DFT results

[HSE06 hybrid DFT] CdP2 [Pna21], +2.4% biaxial strain in the (001) plane, other dimensions held (remark: without LO-TO splitting): highest phonon wavenumber at q = 0 (without LO–TO splitting) = 459 1/cm; vs experiment: unstrained CdP2 (P43212): highest zone-centre phonon 465.7 cm⁻¹ (single crystal, infrared reflectance)
[r²SCAN+U] Mn2O3F [Amm2] (remark: without LO-TO splitting): highest phonon wavenumber at q = 0 (without LO–TO splitting) = 750 1/cm
[PET-OMat-S (machine-learned potential)] Ti3Cu2Al [P4/mmm] (remark: without LO-TO splitting): highest phonon wavenumber at q = 0 (without LO–TO splitting) = 314 1/cm
[MACE-MPA-0 (machine-learned potential)] CdBe3S3Se [Pmm2], +3% uniaxial strain along [100], other dimensions held (remark: without LO-TO splitting): highest phonon wavenumber at q = 0 (without LO–TO splitting) = 558 1/cm
[r²SCAN+U] ZnV3O8 [Iba2] (remark: without LO-TO splitting): highest phonon wavenumber at q = 0 (without LO–TO splitting) = 1015 1/cm
[BEEF-vdW] Ca3Al [P-6m2] (remark: without LO-TO splitting): highest phonon wavenumber at q = 0 (without LO–TO splitting) = 231 1/cm
[DFT (PBEsol)] In4NPAs2 [Amm2] (remark: without LO-TO splitting): highest phonon wavenumber at q = 0 (without LO–TO splitting) = 435 1/cm
[HSE06 hybrid DFT] KNa2TlBrCl3 [Pm], -3% biaxial strain in the (001) plane (remark: without LO-TO splitting): highest phonon wavenumber at q = 0 (without LO–TO splitting) = 178 1/cm
[PET-MAD-S 1.6 (machine-learned potential)] Re3Al2Si4 [C2] (remark: without LO-TO splitting): highest phonon wavenumber at q = 0 (without LO–TO splitting) = 444 1/cm
[BEEF-vdW] LuCu4In [F-43m] (remark: without LO-TO splitting): highest phonon wavenumber at q = 0 (without LO–TO splitting) = 260 1/cm
[HSE06 hybrid DFT] T′-lanthanum cuprate [I4/mmm], -2.25% (100) biaxial strain, out-of-plane dimension fixed (remark: without LO-TO splitting): highest phonon wavenumber at q = 0 (without LO–TO splitting) = 525 1/cm; vs experiment: unstrained La2CuO4 (Cmce): highest zone-centre phonon 684 cm⁻¹ (10 K, infrared reflectance with Kramers-Kronig analysis)
[r2SCAN meta-GGA] alpha-terbium(III) sulfide (remark: without LO-TO splitting): highest phonon wavenumber at q = 0 (without LO–TO splitting) = 347 1/cm
[r2SCAN meta-GGA] AgCd2GaTe4 [I-42m], +1% (001) biaxial strain, out-of-plane dimension fixed (remark: without LO-TO splitting): highest phonon wavenumber at q = 0 (without LO–TO splitting) = 189 1/cm
[r2SCAN meta-GGA] Zr3NiO [Cmcm] (remark: without LO-TO splitting): highest phonon wavenumber at q = 0 (without LO–TO splitting) = 419 1/cm
[SevenNet-l3i5 (machine-learned potential)] FeCo4Pt6Zn [Pmm2] (remark: without LO-TO splitting): highest phonon wavenumber at q = 0 (without LO–TO splitting) = 284 1/cm
[PET-OMAD-S (machine-learned potential)] Al2B5N4P3 [Imm2] (remark: without LO-TO splitting): highest phonon wavenumber at q = 0 (without LO–TO splitting) = 917 1/cm
[rVV10] C6H10N2O4 [Ibam], under 3 GPa (remark: without LO-TO splitting): highest phonon wavenumber at q = 0 (without LO–TO splitting) = 3142 1/cm
[r2SCAN meta-GGA] Ca2YVO6 [P21/c] (remark: without LO-TO splitting): highest phonon wavenumber at q = 0 (without LO–TO splitting) = 759 1/cm
[r2SCAN meta-GGA] Na2TiF6 [P321] (remark: without LO-TO splitting): highest phonon wavenumber at q = 0 (without LO–TO splitting) = 634 1/cm
[vdW-DF3-opt1] AlPGeS [P3m1] (remark: without LO-TO splitting): highest phonon wavenumber at q = 0 (without LO–TO splitting) = 439 1/cm
[r2SCAN meta-GGA] MoSi2-type Au2Al [I4/mmm] (remark: without LO-TO splitting): highest phonon wavenumber at q = 0 (without LO–TO splitting) = 191 1/cm
[HSE06 hybrid DFT] Ag2CuIn [I4/mmm] (remark: without LO-TO splitting): highest phonon wavenumber at q = 0 (without LO–TO splitting) = 158 1/cm
[r2SCAN meta-GGA] AlInAsBi [Pmm2], fixed AlInSbBi cell (remark: without LO-TO splitting): highest phonon wavenumber at q = 0 (without LO–TO splitting) = 279 1/cm
[r2SCAN meta-GGA] MgSbF5 [P21/c] (remark: without LO-TO splitting): highest phonon wavenumber at q = 0 (without LO–TO splitting) = 590 1/cm
[PBEsol+D4] KHF [C2/m] (remark: without LO-TO splitting): highest phonon wavenumber at q = 0 (without LO–TO splitting) = 3987 1/cm
[r²SCAN+rVV10] Sn2Te5 [C2/m] (remark: without LO-TO splitting): highest phonon wavenumber at q = 0 (without LO–TO splitting) = 173 1/cm
[PET-OMAD-S (machine-learned potential)] Sn3Ge3Si2 [R3m] (remark: without LO-TO splitting): highest phonon wavenumber at q = 0 (without LO–TO splitting) = 339 1/cm
[r2SCAN meta-GGA] Ca3B2N4 [Pnnm] (remark: without LO-TO splitting): highest phonon wavenumber at q = 0 (without LO–TO splitting) = 1816 1/cm
[PBE0] BaSrGaTaO6 [F-43m] (remark: without LO-TO splitting): highest phonon wavenumber at q = 0 (without LO–TO splitting) = 843 1/cm
[PET-OMat-S (machine-learned potential)] Fe2Al3 [P-3m1], fixed Fe2Ga3 cell (remark: without LO-TO splitting): highest phonon wavenumber at q = 0 (without LO–TO splitting) = 376 1/cm
[BLYP] NiWO4 (nickel tungstate) [P2/c] (remark: without LO-TO splitting): highest phonon wavenumber at q = 0 (without LO–TO splitting) = 801 1/cm; vs experiment: highest zone-centre phonon 890 cm⁻¹ (wolframite, monoclinic P2/c, powder, Raman spectroscopy)
[r2SCAN meta-GGA] Ta3NbAs4Se4 [Pm] (remark: without LO-TO splitting): highest phonon wavenumber at q = 0 (without LO–TO splitting) = 290 1/cm